When TiAl (P-6m2) (1 + 1 superlattice) is calculated with DFT-PBE, the average volume per atom is 17 Å³/atom.

When intermetallic UGa2 (P6/mmm) is calculated with DFT-r2SCAN, the average volume per atom is 21 Å³/atom. Measurements on UGa2 (P6/mmm) find a volume of 20.52 Å³/atom (diffraction).

We ran r²SCAN+U+rVV10 on alpha-MoCl4 (C2/m) and found that its average volume per atom is 25 Å³/atom.

When intermetallic NaAuSn (Pnma) is calculated with DFT-r2SCAN, the average volume per atom is 23 Å³/atom. Experimentally, it has a volume of 22.83 Å³/atom (diffraction).

When intermetallic PtCu (I41/amd) is calculated with DFT-r2SCAN, the average volume per atom is 14 Å³/atom.

When cassiterite (SnO2) (biaxially strained by +2.25% in the (001) plane) is calculated with DFT-PBE, the average volume per atom is 13 Å³/atom. Measurements on unstrained SnO2 (P42/mnm) find a volume of 11.97 Å³/atom (diffraction).

When Sr2ZnP2 (I4/mmm) is calculated with DFT-r2SCAN, the average volume per atom is 30 Å³/atom.

We ran DFT-r2SCAN on C1 I1 La2 (P63/mmc) and found that its average volume per atom is 27 Å³/atom.

We ran DFT-PBEsol on the magnesium zinc sulfide MgZn2S3 (I-4m2) and found that its average volume per atom is 20 Å³/atom.

We ran r²SCAN+D4 on F7 Lu1 Te1 (Cmme) and found that its average volume per atom is 14 Å³/atom.

We ran DFT-r2SCAN on the nickel sulfide NiS2 (P-3m1) and found that its average volume per atom is 18 Å³/atom. In the lab, NiS2 (Pa-3) shows a volume of 15.24 Å³/atom (135 K, diffraction).

We ran DFT-PBE on intermetallic CeScCo4 (F-43m) and found that its average volume per atom is 14 Å³/atom.

When the iron aluminum germanide Fe2AlGe (Fm-3m) is calculated with DFT-r2SCAN, the average volume per atom is 12 Å³/atom.

When C1 N1 Na1 O1 (R3m) (at 2.5 gigapascals) is calculated with DFT (LDA), the average volume per atom is 12 Å³/atom. As measured, C1 N1 Na1 O1 (R3m) at ambient pressure has a volume of 13.93 Å³/atom (diffraction).

We ran DFT-PBE on the calcium antimonide Ca5Sb3 (I4/mcm) and found that its average volume per atom is 32 Å³/atom. Experiment gives Ca5Sb3 (P63/mcm) a volume of 31.02 Å³/atom (diffraction).

When zinc-blende CdS (F-43m) is calculated with PET-MAD-S 1.6 (machine-learned potential), the average volume per atom is 25 Å³/atom. Experimentally, it has a volume of 24.81 Å³/atom (diffraction).

We ran DFT-HSE06 on the lithium silver arsenide Li5AgAs2 (P-4m2) and found that its average volume per atom is 15 Å³/atom.

When Ca1 Fe1 O1 Se1 (Pnma) is calculated with DFT-r2SCAN, the average volume per atom is 19 Å³/atom.

We ran PET-OMAD-S (machine-learned potential) on the scandium gold germanide ScAuGe (P63mc) and found that its average volume per atom is 18 Å³/atom. In the lab, ScAuGe (P63mc) shows a volume of 18.34 Å³/atom (diffraction).

We ran DFT-r2SCAN on the copper niobium selenide CuNbSe2 (P63mc) and found that its average volume per atom is 19 Å³/atom.

We ran r²SCAN+rVV10 on intermetallic BaPt3ZnAl4 (Cmcm) and found that its average volume per atom is 19 Å³/atom.

We ran DFT-r2SCAN on TlReO4 (I-42m) and found that its average volume per atom is 20 Å³/atom. In experiments on TlReO4 (P21/c), the volume is 18.22 Å³/atom (diffraction).

When CsLiSe (P213) is calculated with DFT-r2SCAN, the average volume per atom is 30 Å³/atom.

We ran DFT-PBE on the chromium hafnium oxide CrHf2O6 (P42/mnm) and found that its average volume per atom is 12 Å³/atom.

When Ge3 Si11 (Imm2) (at 1.5 gigapascals) is calculated with GFN1-xTB (tight binding), the average volume per atom is 22 Å³/atom.

When the barium silver zinc phosphide BaAgZnP2 (I-4m2) is calculated with DFT-r2SCAN, the average volume per atom is 22 Å³/atom.

When the sodium iron silver arsenide Na2FeAgAs2 (P-4m2) is calculated with DFT-r2SCAN, the average volume per atom is 20 Å³/atom.

We ran PET-OMat-S (machine-learned potential) on In2PAs (P-4m2) (at 4 GPa) and found that its average volume per atom is 26 Å³/atom.

When the scandium sulfide ScS (P63/mmc) is calculated with DFT-r2SCAN, the average volume per atom is 18 Å³/atom. In the lab, ScS (Fm-3m) shows a volume of 17.23 Å³/atom (diffraction).

When the tantalum boride Ta3B4 (Immm) is calculated with DFT-PBE, the average volume per atom is 10 Å³/atom. When Ta3B4 (Immm) is measured, the volume is 10.30 Å³/atom (diffraction).

We ran DFT-r2SCAN on the magnesium zinc arsenide Mg2ZnAs2 (P3m1) and found that its average volume per atom is 20 Å³/atom.

When the tantalum vanadium carbide TaVC (P3m1) is calculated with DFT-r2SCAN, the average volume per atom is 12 Å³/atom.